Calculated properties

Y3Au2Zn (110) (P4/mmm), 12.6 Å film by HSE06 (remark: doubtful: it includes the strain energy of another functional's geometry) → E_surf 1.07 J m-2
Hf3CoBi (P21/m) by r2SCAN → ΔE_f -0.24 eV/atom
BaCu5ZnP2 (P4/mmm) by r2SCAN → B_0 85 GPa
GdPuH2I4 (P-6m2) by r2SCAN+rVV10 → electron effective mass 9.40 m0
NaO (Immm) by PBEsol (remark: without LO-TO splitting) → top zone-centre optical mode 865 1/cm; vs measured: NaO (P-62m): highest zone-centre phonon = 793 cm⁻¹ (powder, Raman spectroscopy)
Cu2GeTe3 (Imm2) by LDA → lowest optical phonon frequency at Γ (imaginary shown as negative) 48.66 1/cm
RbLaSiS4 (Pnma) by r2SCAN+rVV10 → Pugh ratio (K/G) 2.87, longitudinal elastic wave velocity (v_l) 3.38 km/s, transverse speed of sound 1.65 km/s, average sound velocity 1.85 km/s, characteristic Debye temperature Θ 185 K, minimum phonon thermal conductivity 0.42 W m⁻¹ K⁻¹
BaPt4As6 (C2/c), electrons by r2SCAN with spin–orbit coupling (remark: The undoped crystal's own electrons and holes change the coefficient by 10 μV/K or more up to 10¹⁸ per cm³ at 600 K and up to 10¹⁹ at 900 K, and the second set's often at heavier doping and lower temperature too. Those values hang on the gap, and on giving electrons and holes the same relaxation time. r2SCAN usually makes a gap too narrow. HSE06 gives these bands a gap of 0.64 eV) → Seebeck coefficient at 300 K and a carrier concentration of 1e+18 cm⁻³ -417 uV/K, Seebeck coefficient at 300 K and a carrier concentration of 1e+19 cm⁻³ -226 uV/K, Seebeck coefficient at 300 K and a carrier concentration of 1e+20 cm⁻³ -79 uV/K, Seebeck coefficient at 300 K and a carrier concentration of 1e+21 cm⁻³ -26 uV/K